DFT results

compound; space group; system; method; remark; result; measured
9R-BaGeO3; R-3m; -; DFT-r2SCAN; -; electronic permittivity by r2SCAN 3.96; -
delafossite CuAlO2; R-3m; -; B3LYP; -; theoretical band gap 3.96 eV; -
BNi2; No. 140; -; DFT-r2SCAN; -; mismatch between the filled Ni d states and copper's 0.75 eV; -
Ge3Si; P-4m2; +4.5% uniaxial strain along [001]; Tersoff (force field); -; volume 22.4 Å³/atom; -
BaNa2S4Sn; No. 121; -; DFT-r2SCAN; -; "electronic permittivity 4.22; lowest optical vibration at Γ 75 cm⁻¹; highest vibration at Γ, with the longitudinal shift 375 cm⁻¹"; -
As8P6Sr3; No. 14; -; r2SCAN+rVV10; -; "density 4.13 g/cm³; energy above competing phases 53 meV/atom; cohesive energy 3.53 eV/atom"; -
CdGeI4; No. 6; nanosheet, 2 monolayers; PBE+D3(BJ); -; cleavage energy 0.22 J/m2; -
rock-salt ClLi; No. 225; pressure: 2 GPa; GW (G₀W₀@PBE); -; theoretical band gap 9.46 eV; ClLi (rock salt, Fm-3m) at ambient pressure: band gap 9.4 eV (mostly low-temperature values)
Au2InSn; No. 156; -; DFT-PBEsol; -; "mean Fermi velocity 10.02 10⁵ m/s; Drude plasma energy (mean over directions) 7.513 eV; Drude plasma energy (in the basal plane) 7.282 eV; Drude plasma energy (along c) 7.953 eV; resistivity times mean free path, ρλ (mean over directions) 10.17 10⁻¹⁶ Ω m²; resistivity times mean free path, ρλ (in the basal plane) 10.88 10⁻¹⁶ Ω m²"; -
CaNbOSb3Sr2; No. 62; -; DFT-r2SCAN; -; net magnetic moment 0.00 μB/atom; -
Hf3Ni3Sb4; I-43d; -; DFT-r2SCAN; -; "density 10.76 g/cm³; cohesive energy 4.93 eV/atom"; -
AlGa2Sb3; No. 119; -; HSE06@PBE; -; theoretical smallest direct gap 0.995 eV; -
Ta3TeI7; P3m1; -; DFT-HSE06; -; theoretical least direct gap 1.14 eV; -
Nb2AsC MAX phase; P63/mmc; -; PET-OMat-S (machine-learned potential); -; volume 14.6 Å³/atom; -
Nb3O8Ti; No. 65; ε_[010] = -3%, uniaxial; DFT-r2SCAN; -; "density of states within about 0.4 eV of the Fermi level 0.429 states/eV per atom; energy relative to the unstrained cell 16.07 meV/atom; uniaxial stress, positive in tension -14.30 GPa"; -
AgGe2SbTe4; No. 123; -; r2SCAN+rVV10; -; volume 27.0 Å³/atom; -
Cd2MgS3; No. 119; -; PBEsol+D3; -; formation energy -1.03 eV/atom; -
Th2Be2AlSi; Imm2; -; DFT-PBEsol; -; phonon-limited resistivity at 300 K 44.2 μΩ cm; -
Mo3ZrN4; P-6m2; -; DFT-PBEsol; -; "elastic constant C44 106.3 GPa; Poisson's ratio (Hill average) 0.320; longitudinal speed of sound in a polycrystal 7.651 km/s; transverse speed of sound in a polycrystal 3.938 km/s; elastic Debye temperature 603.9 K"; -
Au2Ba; No. 191; ε_biax = -1% in the (10-10) plane; DFT-r2SCAN; -; volume 28.1 Å³/atom; unstrained Au2Ba (P6/mmm): volume 27.44 Å³/atom (diffraction)
Y2Au; Pnma; -; PBEsol, Reuss's bound at 300 K; -; Reuss bulk modulus at 300 K by PBEsol 66 GPa; -
Br5MgMn; No. 1; -; r2SCAN+rVV10; or more; electron mass in the heaviest direction 50 mₑ; -
ClH3Si; No. 14; -; r2SCAN+D4; -; theoretical least direct gap 6.12 eV; -
PtSSe; No. 11; nanosheet, 3 monolayers; DFT (LDA); -; cleavage energy 0.47 J/m2; -